Computed values

PBEsol+DMFT at 600 K with a fixed double counting, paramagnetic run on KFeNiAs2 in P4/nmm, double counting: fixed, kelvin: 600 finished: calculated paramagnetic-phase band gap from dynamical mean-field theory = 0.0 eV, m*/m_band (DMFT) = 2.5, electronic specific heat coefficient γ per formula unit from dynamical mean-field theory = 32.7 mJ/(mol K²), max. long-lived local moment m_z (DMFT, PM phase) = 1.5 Bohr magnetons, maximum DMFT instantaneous local moment √⟨m_z²⟩ = 2.25 Bohr magnetons
PBEsol+DMFT at 600 K with a fixed double counting, paramagnetic run on Co2PdBe2 in I4/mmm, double counting: fixed, kelvin: 600 finished: calculated paramagnetic-phase band gap from dynamical mean-field theory = 0.0 eV, m*/m_band (DMFT) = 2.0, electronic specific heat coefficient γ per formula unit from dynamical mean-field theory = 36.7 mJ/(mol K²), max. long-lived local moment m_z (DMFT, PM phase) = 0.6 Bohr magnetons, maximum DMFT instantaneous local moment √⟨m_z²⟩ = 1.46 Bohr magnetons
PBEsol+DMFT at 1200 K, paramagnetic run on La2MnNbO6 in P21/c, double counting: following, kelvin: 1200 finished: calculated paramagnetic-phase band gap from dynamical mean-field theory = 0.4 eV, max. long-lived local moment m_z (DMFT, PM phase) = 4.8 Bohr magnetons, maximum DMFT instantaneous local moment √⟨m_z²⟩ = 4.82 Bohr magnetons
PBEsol+DMFT at 600 K with a fixed double counting, paramagnetic run on Co2Ni in Pnma, double counting: fixed, kelvin: 600 finished: calculated paramagnetic-phase band gap from dynamical mean-field theory = 0.0 eV, m*/m_band (DMFT) = 2.4, electronic specific heat coefficient γ per formula unit from dynamical mean-field theory = 62.3 mJ/(mol K²), max. long-lived local moment m_z (DMFT, PM phase) = 0.9 Bohr magnetons, maximum DMFT instantaneous local moment √⟨m_z²⟩ = 1.65 Bohr magnetons
PBEsol+DMFT at 600 K with a fixed double counting, paramagnetic run on MnCu in Pnma, double counting: fixed, kelvin: 600 finished: calculated paramagnetic-phase band gap from dynamical mean-field theory = 0.0 eV, max. long-lived local moment m_z (DMFT, PM phase) = 3.5 Bohr magnetons, maximum DMFT instantaneous local moment √⟨m_z²⟩ = 3.64 Bohr magnetons
PBEsol+DMFT at 600 K with a fixed double counting, paramagnetic run on Li2NbCoAs2 in P-4m2, double counting: fixed, kelvin: 600 finished: calculated paramagnetic-phase band gap from dynamical mean-field theory = 0.0 eV, m*/m_band (DMFT) = 1.5, electronic specific heat coefficient γ per formula unit from dynamical mean-field theory = 11.4 mJ/(mol K²), max. long-lived local moment m_z (DMFT, PM phase) = 0.5 Bohr magnetons, maximum DMFT instantaneous local moment √⟨m_z²⟩ = 1.73 Bohr magnetons
PBEsol+DMFT at 600 K, paramagnetic run on Cr3O5 in C2/c, double counting: following, kelvin: 600 finished: calculated paramagnetic-phase band gap from dynamical mean-field theory = 0.0 eV, max. long-lived local moment m_z (DMFT, PM phase) = 2.7 Bohr magnetons, maximum DMFT instantaneous local moment √⟨m_z²⟩ = 2.92 Bohr magnetons
PBEsol+DMFT at 600 K, paramagnetic run on BaMn2P2 in I4/mmm, double counting: following, kelvin: 600 finished: calculated paramagnetic-phase band gap from dynamical mean-field theory = 0.0 eV, max. long-lived local moment m_z (DMFT, PM phase) = 4.4 Bohr magnetons, maximum DMFT instantaneous local moment √⟨m_z²⟩ = 4.43 Bohr magnetons
PBEsol+DMFT at 600 K with a fixed double counting, paramagnetic run on antiperovskite Mn3HgN, double counting: fixed, kelvin: 600 finished: calculated paramagnetic-phase band gap from dynamical mean-field theory = 0.0 eV, max. long-lived local moment m_z (DMFT, PM phase) = 3.4 Bohr magnetons, maximum DMFT instantaneous local moment √⟨m_z²⟩ = 3.62 Bohr magnetons
PBEsol+DMFT at 600 K with a fixed double counting, paramagnetic run on Ti2CoNi in Fm-3m, double counting: fixed, kelvin: 600 finished: calculated paramagnetic-phase band gap from dynamical mean-field theory = 0.0 eV, m*/m_band (DMFT) = 1.4, electronic specific heat coefficient γ per formula unit from dynamical mean-field theory = 15.1 mJ/(mol K²), max. long-lived local moment m_z (DMFT, PM phase) = 0.4 Bohr magnetons, maximum DMFT instantaneous local moment √⟨m_z²⟩ = 1.64 Bohr magnetons
PBEsol+DMFT at 600 K with a fixed double counting, paramagnetic run on Co8Ni3Cu3 in P-6m2 finished: calculated paramagnetic-phase band gap from dynamical mean-field theory = 0.0 eV, m*/m_band (DMFT) = 2.1, electronic specific heat coefficient γ per formula unit from dynamical mean-field theory = 170.2 mJ/(mol K²), maximum DMFT instantaneous local moment √⟨m_z²⟩ = 1.62 Bohr magnetons, max. long-lived local moment m_z (DMFT, PM phase) = 0.8 Bohr magnetons
PBEsol+DMFT at 600 K with a fixed double counting, paramagnetic run on ThFe3Ni2 in P6/mmm, double counting: fixed, kelvin: 600 finished: calculated paramagnetic-phase band gap from dynamical mean-field theory = 0.0 eV, m*/m_band (DMFT) = 3.6, electronic specific heat coefficient γ per formula unit from dynamical mean-field theory = 77.0 mJ/(mol K²), max. long-lived local moment m_z (DMFT, PM phase) = 1.8 Bohr magnetons, maximum DMFT instantaneous local moment √⟨m_z²⟩ = 2.37 Bohr magnetons
PBEsol+DMFT at 600 K with a fixed double counting, paramagnetic run on Mn2Rh3As in P-3m1, double counting: fixed, kelvin: 600 finished: calculated paramagnetic-phase band gap from dynamical mean-field theory = 0.0 eV, max. long-lived local moment m_z (DMFT, PM phase) = 3.9 Bohr magnetons, maximum DMFT instantaneous local moment √⟨m_z²⟩ = 4.04 Bohr magnetons
PBEsol+DMFT at 600 K with a fixed double counting, paramagnetic run on AcMnSi in P4/nmm, double counting: fixed, kelvin: 600 finished: calculated paramagnetic-phase band gap from dynamical mean-field theory = 0.0 eV, max. long-lived local moment m_z (DMFT, PM phase) = 3.1 Bohr magnetons, maximum DMFT instantaneous local moment √⟨m_z²⟩ = 3.38 Bohr magnetons
PBEsol+DMFT at 600 K, paramagnetic run on TiCo2Pt in P4/mmm, kelvin: 600 finished: calculated paramagnetic-phase band gap from dynamical mean-field theory = 0.0 eV
PBEsol+DMFT at 600 K with U = 6.8 eV, paramagnetic run on rock-salt MnO in Fm-3m, u: 6.8, double counting: following, kelvin: 600 finished: calculated paramagnetic-phase band gap from dynamical mean-field theory = 3.0 eV, max. long-lived local moment m_z (DMFT, PM phase) = 4.8 Bohr magnetons, maximum DMFT instantaneous local moment √⟨m_z²⟩ = 4.86 Bohr magnetons [expt.: MnO (Fm-3m): band gap = 3.6 eV]
PBEsol+DMFT at 600 K, paramagnetic run on Co2GeO4 in Fd-3m, double counting: following, kelvin: 600 finished: calculated paramagnetic-phase band gap from dynamical mean-field theory = 2.8 eV, max. long-lived local moment m_z (DMFT, PM phase) = 2.9 Bohr magnetons, maximum DMFT instantaneous local moment √⟨m_z²⟩ = 2.89 Bohr magnetons [expt.: Co2GeO4 (Fd-3m): band gap = 3.16 eV (diffuse reflectance)]
PBEsol+DMFT at 600 K, paramagnetic run on PrMn2As3O12 in P3, double counting: following, kelvin: 600 (remark: 4f levels left out; 4f moments left out) finished: calculated paramagnetic-phase band gap from dynamical mean-field theory = 2.2 eV, max. long-lived local moment m_z (DMFT, PM phase) = 4.8 Bohr magnetons, maximum DMFT instantaneous local moment √⟨m_z²⟩ = 4.85 Bohr magnetons
PBEsol+DMFT at 600 K with a fixed double counting, paramagnetic run on Mn2Ir in Pnma, double counting: fixed, kelvin: 600 finished: calculated paramagnetic-phase band gap from dynamical mean-field theory = 0.0 eV, max. long-lived local moment m_z (DMFT, PM phase) = 3.4 Bohr magnetons, maximum DMFT instantaneous local moment √⟨m_z²⟩ = 3.64 Bohr magnetons
PBEsol+DMFT at 600 K, paramagnetic run on paramontroseite VO2 in Pnma, double counting: following, kelvin: 600 finished: calculated paramagnetic-phase band gap from dynamical mean-field theory = 0.0 eV, m*/m_band (DMFT) = 2.1, electronic specific heat coefficient γ per formula unit from dynamical mean-field theory = 27.8 mJ/(mol K²), max. long-lived local moment m_z (DMFT, PM phase) = 0.7 Bohr magnetons, maximum DMFT instantaneous local moment √⟨m_z²⟩ = 1.58 Bohr magnetons [expt.: VO2 (phase not stated): band gap = 0.6 eV (approximate value)]
PBEsol+DMFT at 600 K with a fixed double counting, paramagnetic run on NbFe4Si2 in P42/mnm, double counting: fixed, kelvin: 600 finished: calculated paramagnetic-phase band gap from dynamical mean-field theory = 0.0 eV, m*/m_band (DMFT) = 2.1, electronic specific heat coefficient γ per formula unit from dynamical mean-field theory = 71.1 mJ/(mol K²), max. long-lived local moment m_z (DMFT, PM phase) = 0.9 Bohr magnetons, maximum DMFT instantaneous local moment √⟨m_z²⟩ = 1.96 Bohr magnetons
PBEsol+DMFT at 600 K with a fixed double counting, paramagnetic run on CoTi2Se4 in C2/m, double counting: fixed, kelvin: 600 finished: calculated paramagnetic-phase band gap from dynamical mean-field theory = 0.0 eV, max. long-lived local moment m_z (DMFT, PM phase) = 1.6 Bohr magnetons, maximum DMFT instantaneous local moment √⟨m_z²⟩ = 1.82 Bohr magnetons
PBEsol+DMFT at 600 K, paramagnetic run on alpha-Sr2VO4 in I4/mmm, double counting: following, kelvin: 600 finished: calculated paramagnetic-phase band gap from dynamical mean-field theory = 0.0 eV, m*/m_band (DMFT) = 2.3, electronic specific heat coefficient γ per formula unit from dynamical mean-field theory = 32.4 mJ/(mol K²), max. long-lived local moment m_z (DMFT, PM phase) = 0.8 Bohr magnetons, maximum DMFT instantaneous local moment √⟨m_z²⟩ = 1.56 Bohr magnetons [expt.: Sr2VO4 (I4/mmm): band gap = 0.2 eV (film, optical conductivity)]
PBEsol+DMFT at 600 K with a fixed double counting, paramagnetic run on NiTa3S6 in P6_322, double counting: fixed, kelvin: 600 finished: calculated paramagnetic-phase band gap from dynamical mean-field theory = 0.0 eV, m*/m_band (DMFT) = 1.7, electronic specific heat coefficient γ per formula unit from dynamical mean-field theory = 33.7 mJ/(mol K²), max. long-lived local moment m_z (DMFT, PM phase) = 0.6 Bohr magnetons, maximum DMFT instantaneous local moment √⟨m_z²⟩ = 1.09 Bohr magnetons [expt.: NiTa3S6 (P6322): band gap = 0 eV (metallic, no gap)]
PBEsol+DMFT at 600 K with a fixed double counting, paramagnetic run on Ta3Co5B2 in P4/mbm, double counting: fixed, kelvin: 600 finished: calculated paramagnetic-phase band gap from dynamical mean-field theory = 0.0 eV, m*/m_band (DMFT) = 1.6, electronic specific heat coefficient γ per formula unit from dynamical mean-field theory = 53.8 mJ/(mol K²), max. long-lived local moment m_z (DMFT, PM phase) = 0.5 Bohr magnetons, maximum DMFT instantaneous local moment √⟨m_z²⟩ = 1.49 Bohr magnetons
PBEsol+DMFT at 600 K with a fixed double counting, paramagnetic run on Co2NiBe2 in I4/mmm, double counting: fixed, kelvin: 600 finished: calculated paramagnetic-phase band gap from dynamical mean-field theory = 0.0 eV, m*/m_band (DMFT) = 1.8, electronic specific heat coefficient γ per formula unit from dynamical mean-field theory = 26.9 mJ/(mol K²), max. long-lived local moment m_z (DMFT, PM phase) = 0.5 Bohr magnetons, maximum DMFT instantaneous local moment √⟨m_z²⟩ = 1.46 Bohr magnetons
PBEsol+DMFT at 600 K, paramagnetic run on CoFeF6 in P2/m, double counting: following, kelvin: 600 finished: calculated paramagnetic-phase band gap from dynamical mean-field theory = 4.3 eV, max. long-lived local moment m_z (DMFT, PM phase) = 4.8 Bohr magnetons, maximum DMFT instantaneous local moment √⟨m_z²⟩ = 4.81 Bohr magnetons
PBEsol+DMFT at 600 K with a fixed double counting, paramagnetic run on Fe2MoGa in Fm-3m, double counting: fixed, kelvin: 600 finished: calculated paramagnetic-phase band gap from dynamical mean-field theory = 0.0 eV, m*/m_band (DMFT) = 2.4, electronic specific heat coefficient γ per formula unit from dynamical mean-field theory = 31.6 mJ/(mol K²), max. long-lived local moment m_z (DMFT, PM phase) = 0.8 Bohr magnetons, maximum DMFT instantaneous local moment √⟨m_z²⟩ = 1.93 Bohr magnetons
PBEsol+DMFT at 600 K, paramagnetic run on FeB2O4 in P-1, double counting: following, kelvin: 600 finished: calculated paramagnetic-phase band gap from dynamical mean-field theory = 4.7 eV, max. long-lived local moment m_z (DMFT, PM phase) = 3.9 Bohr magnetons, maximum DMFT instantaneous local moment √⟨m_z²⟩ = 3.89 Bohr magnetons
PBEsol+DMFT at 600 K with a fixed double counting, paramagnetic run on Fe2Cl3 in Cm, double counting: fixed, kelvin: 600 finished: calculated paramagnetic-phase band gap from dynamical mean-field theory = 0.4 eV, max. long-lived local moment m_z (DMFT, PM phase) = 3.7 Bohr magnetons, maximum DMFT instantaneous local moment √⟨m_z²⟩ = 3.74 Bohr magnetons
PBEsol+DMFT at 600 K with a fixed double counting, paramagnetic run on NiAs-type TiSe, double counting: fixed, kelvin: 600 finished: calculated paramagnetic-phase band gap from dynamical mean-field theory = 0.0 eV, m*/m_band (DMFT) = 1.7, electronic specific heat coefficient γ per formula unit from dynamical mean-field theory = 8.4 mJ/(mol K²), max. long-lived local moment m_z (DMFT, PM phase) = 0.5 Bohr magnetons, maximum DMFT instantaneous local moment √⟨m_z²⟩ = 1.72 Bohr magnetons
PBEsol+DMFT at 600 K with U = 4.1 eV, paramagnetic run on TiV2I6 in P-3m1, u: 4.1, double counting: following, kelvin: 600 finished: calculated paramagnetic-phase band gap from dynamical mean-field theory = 0.8 eV, max. long-lived local moment m_z (DMFT, PM phase) = 3.0 Bohr magnetons, maximum DMFT instantaneous local moment √⟨m_z²⟩ = 3.13 Bohr magnetons